Computed values

rVV10 run on CrAsS4 (C2/m), initial space group C2/m, form 1 finished: maximum spin magnetic moment on a single atom = 2.620 μ_B
HSE06 run on RbCrTeO6 (P312) finished: maximum spin magnetic moment on a single atom = 1.183 μ_B
HSE12 run on ScFe2SnO6 (R3), neutral Sc_i, 40-atom supercell (remark: doubtful: the run may have ended in a false, metastable or unconverged electronic or spin state) finished: maximum spin magnetic moment on a single atom = 3.770 μ_B
r2SCAN run on sodium manganese dioxide (NaMnO2) (P2/c) finished: maximum spin magnetic moment on a single atom = 3.373 μ_B; vs experimental value: NaMnO2 (C2/m): ordered moment = 2.92 μB (for Mn, neutron powder diffraction)
PBEsol+SOC run on LaCrC2 (Amm2), pressurized to 2 GPa finished: maximum spin magnetic moment on a single atom = 1.395 μ_B, magnitude of the largest atomic orbital magnetic moment = 0.009 μ_B
HSE06 run on Sc2Fe3Ir (R-3m), up-up-down spin configuration finished: maximum spin magnetic moment on a single atom = 2.919 μ_B
BLYP run on Ba2CrNbO6 (Fm-3m), +1.6% uniaxial deformation along [111] (remark: not the ground state) finished: maximum spin magnetic moment on a single atom = 2.630 μ_B
PBEsol run on C10H8Cl2CuI2N2 (P-1) finished: maximum spin magnetic moment on a single atom = 0.535 μ_B
PBEsol run on NaGdSe2 (R-3m), -0.8% biaxial strain in the (0001) plane finished: maximum spin magnetic moment on a single atom = 6.937 μ_B, E_strain = 0.950 meV/atom, direction-averaged in-plane stress σip (positive for tension) = -0.755 GPa
vdW-DF-C09 run on RhSeSO8 (Cm), pressurized to 8 GPa finished: maximum spin magnetic moment on a single atom = 0.493 μ_B
HISS run on Li14Mn2O9 (P-3), +3% (0001) biaxial strain, out-of-plane dimension fixed finished: maximum spin magnetic moment on a single atom = 4.161 μ_B, E_strain = 9.416 meV/atom, direction-averaged in-plane stress σip (positive for tension) = 5.051 GPa
PBEsol run on CdOsF6 (R-3), neutral F vacancy, 32-atom cell (remark: doubtful: differences from other cells or methods may come from unequal k-meshes, smearings or other settings) finished: maximum spin magnetic moment on a single atom = 1.512 μ_B
LDA run on Sr2CuSeO6 (I4/m) (remark: doubtful: the run may have ended in a false, metastable or unconverged electronic or spin state) finished: maximum spin magnetic moment on a single atom = 0.000 μ_B
HSE06 run on NiZrO3 (R-3), biaxial ε∥ = +1%, (10-10) plane finished: maximum spin magnetic moment on a single atom = 1.759 μ_B, E_strain = 1.772 meV/atom, direction-averaged in-plane stress σip (positive for tension) = 2.482 GPa
HSE06 run on Fe2S3N (Cc) finished: maximum spin magnetic moment on a single atom = 0.971 μ_B
r2SCAN run on CaNi4O8 (R-3m) finished: maximum spin magnetic moment on a single atom = 1.686 μ_B